First-principles data

r2SCAN meta-GGA predicts that CoMn4CSb4 (space group I4/m) has an enthalpy of formation of -0.07 eV atom⁻¹.
r2SCAN meta-GGA predicts that Pt4PdCo4 (space group I4/mmm) has a principal EFG component Vzz at the Co site of -2.37 ×10²¹ V/m², an EFG asymmetry (Co) of 0.85, a magnitude of the Co quadrupole coupling constant of 24.0 MHz, a highest NQR transition frequency for Co of 4.75 MHz, a principal EFG component Vzz at the Pd site of -3.61 ×10²¹ V/m² and an EFG asymmetry (Pd) of 0.00.
r2SCAN+rVV10 with HSE06 band edges predicts that ferroelectric orthorhombic ZrO2(100)/ScAlN2(010) [wurtzite (10-10)] has a valence band discontinuity ΔEv (positive if higher in the film) of -2.22 eV and a conduction band discontinuity ΔEc (positive if higher in the film) of -0.933 eV.
B3PW91 gives Cs2SiCl6 (space group Fm-3m) a calculated minimum direct band gap of 5.179 eV.
r2SCAN+rVV10 gives NpNTe (space group P4/nmm) a shortest Np–N bond length of 2.27 Å and a shortest Np–Te bond length of 3.23 Å.
r2SCAN+rVV10 and HSE06 gives C10H8CoN6O4S2 (space group P-1) an electronic part of the relative permittivity (εel) of 3.42, an ionic contribution to the dielectric constant of 1.59, a refr. index of 1.85, a refractive index anisotropy (Δn) of 0.357, a normal-incidence reflectance below the band gap of 0.089 and an αe of 35.9 Å³ per formula unit.
r2SCAN meta-GGA gives BiIn6Ca (space group Cmmm) a ρλ along the worst axis of 14.1 ×10⁻¹⁶ Ω m².
r2SCAN shifted to the HSE06 gap predicts that Y2Ag3BiS6 (space group C2/m) has a refractive index n at 29° from [100] (λ = 589 nm) of 3.13, a RI at 589 nm (39° from the c axis) of 3.34 and an index of refraction for b-polarized light (589 nm) of 3.37.
r2SCAN meta-GGA predicts that Nb2BaNaO6 (space group P4/mmm) (wavelength: 633, thickness: 10) has a reflectance difference between polarizations at 633 nm of 0 points.
r2SCAN meta-GGA gives rutile-type copper difluoride (space group P4_2/mnm) a density of states N(E) averaged over approximately EF ± 0.4 eV of 0.205 states/eV per atom, a spin polarization near EF of -98.81 % and a maximum site-projected spin moment of 0.802 Bohr magnetons. Experiment gives CuF2 (P21/c) an ordered moment of 0.75 μB (for Cu, at 1.9 K, by neutron diffraction, on a powder).
r2SCAN+rVV10 predicts that Cs3Ce2BiSe6 (space group C2/m) has an effective mass of electrons of 32.00 mₑ.
r2SCAN meta-GGA predicts that SrAu2Al2 (space group P4/nmm) has a G-modulus of 30.0 GPa, a Young's modulus of 80.3 GPa, a Poisson coefficient of 0.34, a crystal density of 8.37 g/cm^3, a bulk modulus (K) of 82.0 GPa and an A^U of 0.43.
r2SCAN meta-GGA gives B7P2As3Sb2 (space group R3m) (biaxially strained by +3.6% in the (11-20) plane) a lowest optical-branch frequency at the BZ center (negative for an imaginary mode) of 64.15 1/cm.
B3LYP predicts that AlBi7GeSi7O28 (space group P1) has an enthalpy of formation of -2.20 eV atom⁻¹.
r2SCAN meta-GGA predicts that Sr2EuP2O8 (space group R-3m) has a shortest P–O bond length of 1.53 Å, a shortest Sr–O bond length of 2.44 Å and a shortest Eu–O bond length of 2.58 Å.
r2SCAN+rVV10 gives KAgO(110) on BaH2(001) a work of separation (WoS) of 0.53 J m⁻², a shortest interatomic distance across the interface of 1.82 Å and an interface dipole of -0.65 eV.
r2SCAN+rVV10 shifted to the HSE06 gap predicts that SrSe3 (space group Pc) has a refractive index at 589 nm for light polarized nearly perpendicular to the ab plane of 2.76, an index of refraction for b-polarized light (589 nm) of 2.75 and a refractive index n at 4° from [100] (λ = 589 nm) of 4.12.
r2SCAN meta-GGA gives Ga2Sr3Ba (space group Pmc2_1) a Ba 5d contribution to N(EF) in states per eV per Ba atom of 0.26, a Sr 4d contribution to N(EF) in states per eV per Sr atom of 0.32, a Ga 4s contribution to N(EF) in states per eV per Ga atom of 0.011 and a Ga 4p contribution to N(EF) in states per eV per Ga atom of 0.92.
r2SCAN meta-GGA gives AlLa2Ge (space group Amm2) an enthalpy of formation of -0.75 eV atom⁻¹.
AM05 gives La-438 (space group I4/mmm) a spin polarization near EF of -17.17 % and a maximum site-projected spin moment of 0.252 Bohr magnetons.
r2SCAN meta-GGA predicts that the (112) face of GaIr2LaSi (space group P4/nmm) (outermost layer Si, subsurface Ir) has a shift of the outer Si atoms toward the vacuum, relative to the slab midplane of -0.11 Å.
OFR2 gives Al5Pt3Ti (space group Imm2) a calculated bandgap of 0.00 eV.
r2SCAN with spin–orbit coupling predicts that Ni3CoY2As4 (space group P-4m2) has a net spin magnetization of 0.11 T.
r2SCAN+rVV10 gives Sr3Ba2Sb3 (space group P6_3/mcm) a mean atomic volume of 39.1 A^3/atom.